First-principles data

C13H23BN2 in P21 by HSE → calculated bandgap energy 5.22 eV
tetragonal ZnGaAlS4 in I-4 by HSE → calculated bandgap energy 4.08 eV
monoclinic Na2CeInTe4 in P2/m by r2SCAN+rVV10 → calculated bandgap energy 0.00 eV
tetragonal K2NiPuO6 in I4/mmm by HSE → calculated bandgap energy 1.08 eV
Kr in P63/mmc by HSE06+D3 → calculated bandgap energy 8.64 eV [observed: Kr (solid, Fm-3m): band gap = 11.61 eV]
tetragonal SrWO4 by HSE → calculated bandgap energy 6.18 eV
trigonal MgInNpBr6 in P-31c by r2SCAN+U → calculated bandgap energy 2.77 eV
β-Cu2HgI4 in I-42m by DSH → calculated bandgap energy 2.81 eV [observed: Cu2HgI4 (I-42m): band gap = 1.96 eV (film, optical measurement)]
monoclinic Ca2ZrSnS6 in P21/c, (010) surface plane, 10.5 Å film by r²SCAN → calculated bandgap energy 1.17 eV
monoclinic (C4H4N2)(As4O6)2 in C2/m by HSE06+D3 → calculated bandgap energy 4.28 eV
monoclinic PdNbI6 in C2/m by HSE → calculated bandgap energy 1.41 eV
trigonal HfTi2ZrN4 in P3m1, on the lattice of HfTi2MoN4 by HSE → calculated bandgap energy 0.00 eV